Simulation summary

TiAuZnSi (titanium gold zinc silicide) [No. 47] by PBEsol (remark: without LO-TO splitting) → top optical phonon 328 cm-1
Pb3MgSnTe5 [R3m] by PBEsol (remark: without LO-TO splitting) → top optical phonon 199 cm-1
VB2 (vanadium boride) [No. 166], at the lattice parameters of CrB2 by r2SCAN (remark: without LO-TO splitting) → top optical phonon 1041 cm-1
ZrScRh10 intermetallic [No. 12], -0.75% [100] uniaxial strain by PET-OMAD-S (machine-learned potential) (remark: without LO-TO splitting) → top optical phonon 259 cm-1
Mg2CdO3 (magnesium cadmium oxide) [No. 164] by PBEsol (remark: without LO-TO splitting) → top optical phonon 579 cm-1
KAuTeSe2 [No. 15] by r2SCAN (remark: without LO-TO splitting) → top optical phonon 231 cm-1
RbAuF6 (rubidium gold fluoride) [No. 166], at the lattice parameters of CsAuF6 by PET-MAD-S 1.6 (machine-learned potential) (remark: without LO-TO splitting) → top optical phonon 607 cm-1
NiAu2 intermetallic [No. 139] by EAM (force field) (remark: without LO-TO splitting) → top optical phonon 193 cm-1
Ba2ZrSnO6 (barium zirconium tin oxide) [No. 225], at a pressure of 2 GPa by PBEsol (remark: without LO-TO splitting) → top optical phonon 782 cm-1
gunningite (ZnSO4·H2O) by r2SCAN (remark: without LO-TO splitting) → top optical phonon 3303 cm-1
CuSO4 [No. 82] by HSE06 (remark: doubtful: the cells may be in different spin or electronic states, so their differences needn't come from the stated change; without LO-TO splitting) → top optical phonon 1106 cm-1; vs lab value: CuSO4 (Pnma): highest zone-centre phonon 1195 cm⁻¹ (powder, Raman)
LaCu4Sn2 [I4/mcm] by HSE06 (remark: without LO-TO splitting) → top optical phonon 219 cm-1
Mg5Sc3 intermetallic [No. 65] by PBEsol (remark: without LO-TO splitting) → top optical phonon 266 cm-1
Cu2Ga2Se3Te [C2] by r2SCAN (remark: without LO-TO splitting) → top optical phonon 238 cm-1
olivine-type Tm2ZnS4 by r2SCAN (remark: without LO-TO splitting) → top optical phonon 374 cm-1
TaCu3 intermetallic [No. 187] by PBEsol (remark: without LO-TO splitting) → top optical phonon 246 cm-1
Al2AsSb [No. 160] by PBEsol (remark: without LO-TO splitting) → top optical phonon 355 cm-1
MnAg2 intermetallic [No. 129] by SevenNet-l3i5 (machine-learned potential) (remark: not the ground state; without LO-TO splitting) → top optical phonon 264 cm-1
Ir2RhZn intermetallic [No. 119] by PBEsol (remark: without LO-TO splitting) → top optical phonon 240 cm-1
BiMgO(PO4) [No. 14] by r2SCAN (remark: without LO-TO splitting) → top optical phonon 1123 cm-1
Mg2TiGeO6 [No. 12] by rigid-ion Morse (force field) (remark: without LO-TO splitting) → top optical phonon 834 cm-1
Rb2PdF3I [No. 38] by PET-MAD-S 1.6+D3(BJ) (machine-learned potential) (remark: without LO-TO splitting) → top optical phonon 490 cm-1
MgSn2Zn4O7 (magnesium tin zinc oxide) [No. 160] by MACE-MPA-0 (machine-learned potential) (remark: without LO-TO splitting) → top optical phonon 552 cm-1
Ca2Ge [Pnma] by r2SCAN (remark: without LO-TO splitting) → top optical phonon 231 cm-1
Na2HgSiS4 [I-42m], -1.5% uniaxial strain along [110] by HSE06 (remark: without LO-TO splitting) → top optical phonon 540 cm-1
BaRh2Sn intermetallic [No. 166] by AM05 (remark: without LO-TO splitting) → top optical phonon 217 cm-1
Ba2Pt [R-3m] by r2SCAN+rVV10 (remark: without LO-TO splitting) → top optical phonon 105 cm-1
Sc2O2(SeO3) [No. 14] by r2SCAN (remark: without LO-TO splitting) → top optical phonon 884 cm-1
In3GaP2As2 [No. 38] by PET-MAD-S 1.6 (machine-learned potential) (remark: without LO-TO splitting) → top optical phonon 320 cm-1
stannite-type Cu2MnSnS4, biaxially strained by +1.5% in the (110) plane, cell otherwise fixed by r2SCAN (remark: without LO-TO splitting) → top optical phonon 329 cm-1
chalcopyrite BeSiSb2 by HSEsol (remark: without LO-TO splitting) → top optical phonon 523 cm-1
NbP2 (niobium phosphide) [No. 12], (001) in-plane biaxial strain of -1% by PET-OMat-S (machine-learned potential) (remark: without LO-TO splitting) → top optical phonon 394 cm-1